r2SCAN run on orthorhombic SrPtRh2O6 in #63, temperature: 300 finished: share of the heat-carrying phonons' scattering that is by four-phonon collisions at 300 K by the Boltzmann equation in r2SCAN = 7 %, free path beyond which half of the heat is carried at 300 K by the Boltzmann equation in r2SCAN = 57.4 nm
r2SCAN run on rhombohedral MoGeC2 in #160, in the MoSiC2 lattice finished: density of states within about 0.2 eV of the Fermi level = 0.319 states/eV per atom, mean Fermi velocity = 3.633 10⁵ m/s, Drude plasma energy (mean over directions) = 3.276 eV, Drude plasma energy (in the basal plane) = 3.749 eV, Drude plasma energy (along c) = 2.020 eV, resistivity times mean free path, ρλ (mean over directions) = 19.87 10⁻¹⁶ Ω m²
r2SCAN+rVV10 run on orthorhombic RaSrSb in #62 finished: volume = 41.6 Å³ per atom
r2SCAN run on tetragonal GdTl in #123 finished: net magnetic moment = 0.00 μB per atom
PBE run on tetragonal LaMgRhIn4 in #123 finished: volume = 24.5 Å³ per atom
PBE run on C in Fd-3m, +1.6% biaxial strain in the (001) plane finished: computed band gap = 3.59 eV [experimental value: unstrained C (diamond, Fd-3m): band gap 5.5 eV]
r2SCAN run on Nb2V4ZnAl in P4/mmm finished: formation energy = -0.17 eV per atom
HSEsol run on orthorhombic BaRuO3 in #74, in the SrRuO3 lattice finished: computed band gap = 0.00 eV
r2SCAN run on tetragonal Ba5Sn3 in #140 finished: density = 4.90 g/cm³, energy above competing phases = 16 meV/atom, cohesive energy = 3.27 eV/atom, states at Fermi level = 0.21 per eV per atom
GFN1-xTB (tight binding) run on beta-tin Ge in #141 (remark: without LO-TO splitting) finished: highest zone-center phonon frequency = 75 cm⁻¹ [experimental value: Ge (diamond, Fd-3m): highest zone-centre phonon 300.7 cm⁻¹ (single crystal, 298 K, Raman scattering)]
PBEsol+DMFT at 600 K with a fixed double counting, paramagnetic run on TiFeAs in P4/nmm, double counting: fixed, kelvin: 600 finished: paramagnet's gap by DMFT = 0.0 eV, mass enhancement by DMFT = 2.7, electronic heat capacity coefficient γ by DMFT, per formula unit = 31.8 mJ/(mol K²), paramagnet's largest lasting local moment along one axis by DMFT = 1.3 μB, largest instantaneous local moment along one axis by DMFT = 2.09 μB
HSE06 run on monoclinic ZnMoO4 in #13 finished: computed least direct gap = 3.57 eV [experimental value: band gap 3.22 eV (wolframite)]
r2SCAN run on cubic Rb3PO4 in #198 finished: volume = 18.7 Å³ per atom
PBEsol run on cubic Laves phase HfW2 finished: volume = 17.9 Å³ per atom [experimental value: volume 18.16 Å³/atom (diffraction)]
PBE run on K3Li2AuTe3 in P63/mmc finished: net magnetic moment = 0.00 μB per atom
PET-OMAD-S (machine-learned potential) run on wurtzite BP, pressure: 8 GPa finished: volume = 11.1 Å³ per atom [experimental value: BP (F-43m) at ambient pressure: volume 11.68 Å³/atom (diffraction)]
MACE-MPA-0 (machine-learned potential) run on rhombohedral Al3InGa4As8 in #160 finished: elastic constant C44 = 25.33 GPa, highest zone-centre vibration of the computed cell = 330.0 cm⁻¹, energy of mixing from InGaAs2 and AlGaAs2 in the R3m structure = 6.879 meV/atom
PBEsol run on trigonal MgZn2S3 in #156 finished: lowest optical phonon at the zone centre (negative if imaginary) = 56.58 cm⁻¹, mean lattice thermal conductivity at 300 K = 16.58 W/(m K), lattice thermal conductivity across the c axis at 300 K = 18.25 W/(m K), lattice thermal conductivity along the c axis at 300 K = 13.24 W/(m K), mean lattice thermal conductivity at 300 K with a single isotope of each element = 17.29 W/(m K)
r2SCAN+rVV10 run on orthorhombic BaNb2O6 in #60 finished: net magnetic moment = 0.00 μB per atom
r2SCAN run on hexagonal BaO in #194 finished: volume = 20.9 Å³ per atom
r2SCAN+rVV10 run on orthorhombic KCaI3 in #62 finished: mean mass of the heavier carrier = 1.58 mₑ, ratio of the heavier carrier's mean mass to the lighter one's = 1.96
revTPSS run on Ca2Bi in I4/mmm finished: volume = 33.0 Å³ per atom [experimental value: volume 30.71 Å³/atom (diffraction)]
HSEsol run on tetragonal BaAg2SiSe4 in #121 finished: net magnetic moment = 0.00 μB per atom
r2SCAN run on Pt2MnAl in Fm-3m finished: density = 13.37 g/cm³, cohesive energy = 5.41 eV/atom, states at Fermi level = 0.33 per eV per atom
GLLB-SC run on rock-salt CaSe in Fm-3m, +2.25% uniaxial strain along [001] finished: hole mass (harmonic mean over directions) = 0.483 m_e
r2SCAN+rVV10 run on trigonal Na2Ca4Te2Se3 in #164 finished: computed least direct gap = 2.85 eV
r2SCAN run on hexagonal CaCuZn4 in #187 finished: density = 6.11 g/cm³, energy above competing phases = 0 meV/atom, cohesive energy = 2.23 eV/atom, states at Fermi level = 0.47 per eV per atom
GFN1-xTB (tight binding) run on cubic BAs, pressure: 2.5 GPa finished: hole mass (harmonic mean over directions) = 0.203 m_e
r2SCAN+rVV10 run on orthorhombic Ba2BiBrCl6 in #44 finished: net magnetic moment = 0.00 μB per atom
r2SCAN run on ε-FeSi in P213 finished: computed band gap = 0.00 eV [experimental value: band gap 0.07 eV (cubic B20, single crystal, 10 K, infrared reflectivity with Kramers-Kronig analysis)]
TPSS run on BeZrSi in P63/mmc (remark: doubtful: it includes the strain energy of another functional's geometry) finished: formation energy = -0.79 eV per atom
r2SCAN run on rhombohedral LuScFe3Co in #160 finished: density = 8.25 g/cm³, energy above competing phases = 2 meV/atom, cohesive energy = 4.72 eV/atom, states at Fermi level = 0.29 per eV per atom